First-principles data

Calculations on the yttrium rhodium phosphide YRh₄P₃ [P4/mmm] with PBEsol+DMFT yield an electronic heat capacity coefficient γ of 9.136 mJ/(mol K²).

With r²SCAN, we obtain for TiNiSi-type LaPtSn [Pnma] an isochoric heat capacity (50 K) of 40.8 J/(mol K), an isochoric heat capacity (100 K) of 62.1 J/(mol K), an isochoric heat capacity (200 K) of 71.4 J/(mol K), an isochoric heat capacity (298 K) of 73.2 J/(mol K), an isochoric heat capacity (600 K) of 74.4 J/(mol K) and an isochoric heat capacity (1000 K) of 74.7 J/(mol K).

Calculations on SrAuSb [I41md] with r2SCAN+rVV10 yield an energy above hull of 75 meV/atom, a cohesive energy of 3.78 eV/atom, a states at Fermi level of 0.28 per eV per atom, an unenhanced Sommerfeld coefficient of 1.98 mJ/(mol K²), a density of 7.94 g/cm³ and a formation energy with spin-orbit coupling of -0.934 eV/atom.

With r²SCAN, we obtain for Au₂Zn₂Sn intermetallic [I4/mmm] an energy above hull of 59 meV/atom, a cohesive energy of 2.74 eV/atom, a states at Fermi level of 0.28 per eV per atom, an unenhanced Sommerfeld coefficient of 3.30 mJ/(mol K²), a density of 11.41 g/cm³ and a formation energy with spin-orbit coupling of -0.137 eV/atom.

Calculations on Y₄ScIn₂ intermetallic [R3̄m] with r²SCAN yield an energy above hull of 94 meV/atom, a cohesive energy of 3.95 eV/atom, a states at Fermi level of 0.80 per eV per atom, an unenhanced Sommerfeld coefficient of 13.16 mJ/(mol K²) and a density of 5.22 g/cm³.

Calculations on CV2 [P-3m1] (-2.4% uniaxial strain along [11-20]) with PBEsol+DMFT yield an electronic heat capacity coefficient γ of 3.528 mJ/(mol K²). In the lab, unstrained VC0.5 (alloy, orthorhombic, Pbcn) shows a Sommerfeld coefficient of 2.27 mJ/(mol K²).

With PBEsol+DMFT, we obtain for Ti₂V₃Mo₂ intermetallic [C2/m] an electronic heat capacity coefficient γ of 31.304 mJ/(mol K²).

With r²SCAN, we obtain for the barium platinum gold sulfide Ba₆PtAu₂S [R3] an energy above hull of 71 meV/atom, a cohesive energy of 3.73 eV/atom, a states at Fermi level of 0.51 per eV per atom, an unenhanced Sommerfeld coefficient of 12.0 mJ/(mol K²), a density of 5.74 g/cm³ and a formation energy with spin-orbit coupling of -0.945 eV/atom.

With r2SCAN+rVV10, we obtain for La₆SbAs₂Te₃ [C2/m] an energy above hull of 8 meV/atom, a cohesive energy of 5.32 eV/atom, a states at Fermi level of 0.42 per eV per atom, an unenhanced Sommerfeld coefficient of 11.9 mJ/(mol K²), a density of 6.34 g/cm³ and a formation energy with spin-orbit coupling of -1.836 eV/atom.

With r²SCAN, we obtain for the cesium potassium rhodium fluoride Cs₂KRhF₆ [Fm3̄m] an isochoric heat capacity (50 K) of 82 J/(mol K), an isochoric heat capacity (100 K) of 143 J/(mol K), an isochoric heat capacity (200 K) of 198 J/(mol K), an isochoric heat capacity (298 K) of 221 J/(mol K), an isochoric heat capacity (600 K) of 241 J/(mol K) and an isochoric heat capacity (1000 K) of 246 J/(mol K).

Calculations on Ti₂MoCo₆Ni₃ intermetallic [R3m] with r²SCAN yield an energy above hull of 73 meV/atom, a cohesive energy of 4.93 eV/atom, a states at Fermi level of 0.50 per eV per atom, an unenhanced Sommerfeld coefficient of 14.2 mJ/(mol K²) and a density of 8.77 g/cm³.

With PET-MAD, harmonic, on a structure that the potential relaxed and DFT didn't, we obtain for Mg3SnP2Se2 [Pmc21] a ratio of the lowest phonon gap's upper edge to its lower (1 if there is no gap) by a learned potential of 1, a zero-point energy by a learned potential of 38.8 meV per atom and a vibrational entropy at 298 K by a learned potential of 242.4 J/(mol K).

Calculations on Ti₂Ta₅ intermetallic [I4/mmm] with r²SCAN yield an energy above hull of 51 meV/atom, a cohesive energy of 6.98 eV/atom, a states at Fermi level of 1.30 per eV per atom, an unenhanced Sommerfeld coefficient of 21.49 mJ/(mol K²), a density of 13.24 g/cm³ and a formation energy with spin-orbit coupling of 0.040 eV/atom.

With r²SCAN, we obtain for La3Ga4Al4 [Immm] an energy above hull of 0.0 meV/atom, a cohesive energy of 4.06 eV/atom, a states at Fermi level of 0.31 per eV per atom, an unenhanced Sommerfeld coefficient of 8.1 mJ/(mol K²) and a density of 5.40 g/cm³.

With r²SCAN, we obtain for the hafnium oxide Hf₂O [P3̄m1] a lowest optical phonon at the zone centre (negative if imaginary) of 98.00 cm⁻¹, a mean linear thermal expansion coefficient at 300 K of 8.060 10⁻⁶/K, a thermal expansion coefficient across the c axis at 300 K of 7.494 10⁻⁶/K, a thermal expansion coefficient along the c axis at 300 K of 9.193 10⁻⁶/K, a mean Grüneisen parameter at 300 K of 1.866 and a heat capacity at constant pressure at 300 K of 69.33 J/(mol K).

With a learned potential, harmonic, on a structure that the potential relaxed and DFT didn't, we obtain for Rh₄GeSb₃ [Pm] a ratio of the lowest phonon gap's upper edge to its lower (1 if there is no gap) by a learned potential of 1, a zero-point energy by a learned potential of 29.8 meV per atom and a vibrational entropy at 298 K by a learned potential of 270.4 J/(mol K).

With PET-OMAD-S (machine-learned potential), we obtain for ZrPbTe [P4/nmm] an entropy at 298.15 K of 126.15 J/(mol K).

Calculations on Ba3CaPt2O9 [P-3m1] with r²SCAN yield an energy above hull of 31 meV/atom, a cohesive energy of 5.01 eV/atom, a states at Fermi level of 0.50 per eV per atom, an unenhanced Sommerfeld coefficient of 17.7 mJ/(mol K²), a density of 7.71 g/cm³ and a formation energy with spin-orbit coupling of -2.032 eV/atom.

Calculations on the strontium copper zinc arsenide Sr₃Cu₂Zn₂As₄ [P3̄m1] with r²SCAN yield an isochoric heat capacity (50 K) of 101 J/(mol K), an isochoric heat capacity (100 K) of 200 J/(mol K), an isochoric heat capacity (200 K) of 252 J/(mol K), an isochoric heat capacity (298 K) of 264 J/(mol K), an isochoric heat capacity (600 K) of 272 J/(mol K) and an isochoric heat capacity (1000 K) of 274 J/(mol K).

Calculations on A15 Ti₃Pt with PBEsol+DMFT yield an electronic heat capacity coefficient γ of 16.272 mJ/(mol K²).

With r²SCAN, we obtain for Mo3S4 [R-3] a volume at 300 K of 19.66 Å³/atom, a density at 300 K of 5.02 g/cm³ and a heat capacity at constant pressure at 300 K of 162.4 J/(mol K). As measured, it has a volume of 18.99 Å³/atom (diffraction) and a density of 5.2 g/cm³ (X-ray density from lattice parameters).

With r²SCAN, we obtain for Sr₃In₅ intermetallic [Cmcm] an energy above hull of 3 meV/atom, a cohesive energy of 2.78 eV/atom, a states at Fermi level of 0.28 per eV per atom, an unenhanced Sommerfeld coefficient of 5.28 mJ/(mol K²) and a density of 5.54 g/cm³.

With r²SCAN, we obtain for cotunnite (PbCl2) [Pnma] a lowest optical phonon at the zone centre (negative if imaginary) of 24.91 cm⁻¹, a mean linear thermal expansion coefficient at 300 K of 27.57 10⁻⁶/K, a mean Grüneisen parameter at 300 K of 1.494, a heat capacity at constant pressure at 300 K of 75.27 J/(mol K) and an entropy at 298.15 K of 134.70 J/(mol K). In experiments on it, the linear thermal expansion coefficient is 31 10⁻⁶/K (293 to 393 K), the heat capacity is 77.1 J/(mol K) (C23, 298.15 K) and the standard entropy is 32.5 cal/(mol K) (single crystal, 298 K, emf cell measurements).

With r²SCAN, we obtain for Ag₇Au₂ intermetallic [P6̄2m] an energy above hull of 34 meV/atom, a cohesive energy of 3.01 eV/atom, a states at Fermi level of 0.25 per eV per atom, an unenhanced Sommerfeld coefficient of 5.31 mJ/(mol K²), a density of 12.1 g/cm³ and a formation energy with spin-orbit coupling of -0.020 eV/atom.

With r²SCAN, we obtain for the sodium palladium selenide Na₂PdSe₂ [Cmc2₁] an isochoric heat capacity (50 K) of 45.5 J/(mol K), an isochoric heat capacity (100 K) of 88.5 J/(mol K), an isochoric heat capacity (200 K) of 113.5 J/(mol K), an isochoric heat capacity (298 K) of 119.5 J/(mol K), an isochoric heat capacity (600 K) of 123.5 J/(mol K) and an isochoric heat capacity (1000 K) of 124.0 J/(mol K).

Calculations on the magnesium vanadium oxide Mg₃V₂O₈ [Cmce] with r2SCAN+rVV10, quasi-harmonic to first order, at constant pressure, with the electrons' part, if any yield a heat capacity at constant pressure at 300 K by r2SCAN of 233 J/(mol K).

Calculations on K3Lu(PO4)2 [P21/m] with r²SCAN yield an isochoric heat capacity (50 K) of 62 J/(mol K), an isochoric heat capacity (100 K) of 137 J/(mol K), an isochoric heat capacity (200 K) of 211 J/(mol K), an isochoric heat capacity (298 K) of 253 J/(mol K), an isochoric heat capacity (600 K) of 312 J/(mol K) and an isochoric heat capacity (1000 K) of 333 J/(mol K).

With r²SCAN, we obtain for W₃O₇(PO₄) [P2₁2₁2₁] an energy above hull of 0.0 meV/atom, a cohesive energy of 6.25 eV/atom, a states at Fermi level of 0.14 per eV per atom, an unenhanced Sommerfeld coefficient of 5.1 mJ/(mol K²), a density of 6.07 g/cm³ and a formation energy with spin-orbit coupling of -2.335 eV/atom.

With PBEsol, we obtain for chalcopyrite BeSiAs₂ [I4̄2d] a mean linear thermal expansion coefficient at 300 K of 4.683 10⁻⁶/K, a mean Grüneisen parameter at 300 K of 0.641, a heat capacity at constant pressure at 300 K of 81.84 J/(mol K) and an entropy at 298.15 K of 92.96 J/(mol K).

With r2SCAN+U, we obtain for InCrF4 [C2/c] a vibrational entropy (50 K) of 21.6 J/(mol K), a vibrational entropy (100 K) of 57.6 J/(mol K), a vibrational entropy (200 K) of 120.0 J/(mol K), a vibrational entropy (298 K) of 167.4 J/(mol K), a vibrational entropy (600 K) of 263.4 J/(mol K) and a vibrational entropy (1000 K) of 337.2 J/(mol K).

With r2SCAN+rVV10, we obtain for AsOF₃ [P1] a vibrational entropy (50 K) of 13.5 J/(mol K), a vibrational entropy (100 K) of 35.0 J/(mol K), a vibrational entropy (200 K) of 75.0 J/(mol K), a vibrational entropy (298 K) of 108.5 J/(mol K), a vibrational entropy (600 K) of 181.0 J/(mol K) and a vibrational entropy (1000 K) of 241.0 J/(mol K).

With r²SCAN, we obtain for ErCoIn₅ intermetallic [P4/mmm] an energy above hull of 1 meV/atom, a states at Fermi level of 0.32 per eV per atom, an unenhanced Sommerfeld coefficient of 5.25 mJ/(mol K²) and a density of 8.75 g/cm³.